crystal	space group	case	method	remark	top optical phonon [cm⁻¹]	experiment
alpha-As2Te3	C2/m	-4.5% uniaxial strain along [001]	rVV10	without LO-TO splitting	181	unstrained As2Te3 (alpha, monoclinic, C2/m): highest zone-centre phonon 200 cm⁻¹ (powder, 300 K, Raman spectroscopy)
BaSn2O2(OH)2	P2_1/m, monoclinic	-	r2SCAN+rVV10	without LO-TO splitting	3664	-
Zr2GaSb3	P-4m2	+3.6% shear strain between [100] and [001]	r2SCAN	without LO-TO splitting	203	-
Ba2LaNbO6	C2/m, monoclinic	-1% uniaxial strain along [100]	LC-ωPBE	without LO-TO splitting	809	-